rock-salt ClLi in Fm-3m, ε_biax = +2.4% in the (001) plane by PBEsol => atomic volume 16.7 Å³/atom; vs observed: unstrained ClLi (Fm-3m): volume 17.00 Å³/atom (diffraction)
hexagonal B4TaU in P6/mmm by r2SCAN (remark: the magnetic order is undecided) => magnetic moment per atom 0.00 μB per atom
NaPb3 in Pm-3m by PBE+D3(BJ) (remark: doubtful) => mean Fermi velocity ⟨v_F⟩ 6.020 10⁵ m/s
trigonal ordered Cd0.5Hg0.5Te in P3m1 by r2SCAN+D3(BJ) => modulus of rigidity (Hill average) 13.46 GPa, Young's modulus (Voigt–Reuss–Hill average) 36.50 GPa, single-crystal elastic constant C11 61.38 GPa, single-crystal elastic constant C12 36.04 GPa, single-crystal elastic constant C13 28.03 GPa
trigonal AlBP2 in P3m1 by PBEsol (remark: doubtful) => static ε_r 11.1
fcc Ir in Fm-3m, +2.4% uniaxial strain along [001] by PBEsol => ρ_calc 22.47 g cm⁻³, nearest-neighbor distance averaged over all atoms 2.691 Å, shortest Ir–X distance (X in the first shell) 2.691 Å, longest center-to-vertex distance in the Ir coordination polyhedron 2.733 Å, average transverse strain -0.630 %; vs observed: unstrained Ir (Fm-3m): density 22420 kg/m³, or 22.42 g/cm³ (at STP)
hexagonal As2Co3Mn3Si in P-62m by PBE => ρ_calc 7.64 g cm⁻³, energy relative to competing phases 12 meV atom⁻¹, energy of cohesion 4.46 eV/atom, Fermi-level density of states 0.71 per eV per atom
monoclinic C2K2MgO6 in Cm by PBE0 => atomic volume 15.9 Å³/atom